Computed values

According to r2SCAN+rVV10, KC2N2I (space group C2/m, No. 12) has an E above hull of 639 meV/atom, a cohesive energy of the solid of 4.51 eV/atom, a theoretical density of 2.55 g/cc and a formation energy E_f calculated with spin–orbit coupling (SOC) of 0.061 eV/atom.

According to r2SCAN+rVV10, MgBa2S3 (space group Pnma, No. 62) has a conduction-band effective mass along b of 0.38 m_0, an effective electron mass in the a direction of 0.53 m_0 and an effective electron mass in the c direction of 0.68 m_0.

According to r2SCAN meta-GGA, Ba2EuCmO6 (space group Fm-3m, No. 225) has an average Bader charge of Ba of 1.60 e, an average Bader charge of Eu of 2.04 e, a mean net atomic charge of curium from Bader analysis of 2.30 e and an average Bader charge of O of -1.26 e.

According to r2SCAN meta-GGA, ScLa2SbO7 (space group Imma, No. 74) (evaluated at temperature T = 300 K) has a κ_L of 3.7 W/m-K, a lattice thermal conductivity without isotope scattering of 3.7 W/m-K, a κ_ph with boundary scattering for 100 nm grains of 2.6 W/m-K, a thermal diffusivity due to phonons of 1.5 mm²/s, an isochoric heat capacity Cv of 2.37 MJ/(m³ K) and an anharmonic linewidth/frequency (heat-capacity-weighted, %) of 2.8.

According to r2SCAN+rVV10, Bi3HfLa (space group Pbcm, No. 57) has a ⟨V_Bader⟩(La) of 24.6 Å^3, a ⟨V_Bader⟩(Hf) of 17.1 Å^3 and a ⟨V_Bader⟩(Bi) of 36.3 Å^3.

According to r2SCAN meta-GGA, NiAgTe2 (space group R-3m, No. 166) has a mean density of states in a window of roughly ±0.4 eV centred on E_F of 0.535 states/eV per atom.

At the r2SCAN meta-GGA level, double perovskite YbSr2SbO6 shows an E above hull of 0.0 meV/atom, a cohesive energy of the solid of 5.37 eV/atom, a theoretical density of 6.81 g/cc and a formation energy E_f calculated with spin–orbit coupling (SOC) of -2.853 eV/atom.

According to r2SCAN+U, PdNiCsF6 (space group C2, No. 5) has a size of the Ni NMR quadrupolar coupling C_Q of 9.47 MHz and a highest Ni NQR frequency of 4.74 MHz.

According to r2SCAN+rVV10, P63/mmc Cr2AlC(0001) on Pbca ZnAs(001) has a shortest interatomic distance across the interface of 2.40 angstrom and a potential step due to the interface dipole of -0.19 eV.

At the r2SCAN+U level, ZrAmCrEuO6 (space group F-43m, No. 216) shows a magnitude of the Eu spin magnetic moment with spin-orbit coupling of 6.59 μB, a magnitude of the Cr spin magnetic moment with spin-orbit coupling of 2.33 μB, a magnitude of the Am spin magnetic moment with spin-orbit coupling of 5.95 μB and a net spin moment with SOC of 15.82 μB per formula unit.

At the DFT (PBEsol) level, PtNi5 (space group Cmmm) shows a lowest ω_opt(Γ) (< 0 if imaginary) of 145.0 cm⁻¹.

At the r2SCAN with HSE06 band edges level, Ce_Ca in Hf4Ca3SrO12 (space group Pm, No. 6) (1b site (0.98, 0.5, 0.91), under growth conditions most favorable to the defect) shows a formation energy ΔE_f with the Fermi level at the center of the bandgap of -1.71 eV.

According to r2SCAN+U, IrCrFeO6 (space group P-31c, No. 163) (evaluated at temperature T = 300 K) has a κ_L of 5.8 W/m-K, a lattice thermal conductivity without isotope scattering of 5.8 W/m-K, a κ_ph with boundary scattering for 100 nm grains of 4.2 W/m-K, a thermal diffusivity due to phonons of 1.9 mm²/s, an isochoric heat capacity Cv of 3.02 MJ/(m³ K) and an anharmonic linewidth/frequency (heat-capacity-weighted, %) of 1.8.

According to r2SCAN+rVV10, Ta6TlCs2Cl18 (space group R-3, No. 148) has a DOS-weighted average of E − E_VBM over occupied Ta 5d states of -3.26 eV, a number of 3p electrons per chlorine atom in filled states of 5.4 and a DOS-weighted average of E − E_VBM over occupied Cl 3p states of -4.46 eV.

According to r2SCAN meta-GGA, SnPd4Ba2As3 (space group P-4m2, No. 115) has a density of states at the Fermi level with spin-orbit coupling of 0.54 per eV per atom.

According to DFT (PBEsol), ZnCd2PbSe4 (space group Pm, No. 6) ((001) plane strained biaxially by -1.2%) has a lowest ω_opt(Γ) (< 0 if imaginary) of 18.18 cm⁻¹.

According to r2SCAN with HSE06 band edges, N on O's site in scheelite SrWO4 (space group I41/a) (remark: further charges may be stable) has a (3+/2+) thermodynamic transition level above the valence band edge of 0.85 eV, a (3+/2+) thermodynamic transition level below the conduction band edge of 5.20 eV, a (2+/0) thermodynamic transition level above the valence band edge of 1.70 eV, a (2+/0) thermodynamic transition level below the conduction band edge of 4.35 eV, a (0/1-) thermodynamic transition level above the valence band edge of 2.59 eV and a (0/1-) thermodynamic transition level below the conduction band edge of 3.45 eV.

According to r2SCAN+rVV10, Sn2Cs2O3 (space group Pnma, No. 62) has a stiffness matrix element C44 of 24.3 GPa, a stiffness matrix element C55 of 6.8 GPa and a stiffness matrix element C66 of 3.4 GPa.

Experiment gives IrTa (Pmma) a volume of 15.47 Å³/atom (diffraction). At the r2SCAN meta-GGA level, IrTa (space group P21/m, No. 11) shows a volume of 16.1 Å³/atom.

According to r2SCAN with HSE06 band edges, Al_Si in pyrochlore-type Sc2Si2O7 (remark: further charges may be stable) has a (0/1-) thermodynamic transition level above the valence band edge of 0.81 eV and a (0/1-) thermodynamic transition level below the conduction band edge of 4.87 eV.

According to AM05, a ZnYMgCa(110) slab (space group F-43m, No. 216) (7.8-Å-thick slab) has a mean density of states in a window of roughly ±0.2 eV centred on E_F of 1.099 states/eV per atom.

According to HSE06 hybrid DFT, Fe2TeO6 (space group P42/mnm, No. 136) has an optical dielectric constant of 4.94, an index of refraction of 2.22, a birefringence δ of 0.140, a sub-bandgap reflectance of 0.144 and an electronic contribution to the polarizability of 13.2 Å³ per formula unit.

According to r2SCAN meta-GGA, Mg2TeO5 (space group C2/c, No. 15) has a Te–O nearest-neighbor distance of 1.88 angstrom and a Mg–O nearest-neighbor distance of 1.97 angstrom.

At the r2SCAN meta-GGA level, SnRh2Y (space group Fm-3m, No. 225) shows an average Bader charge of Y of 1.65 e, an average Bader charge of Rh of -0.94 e and an average Bader charge of Sn of 0.24 e.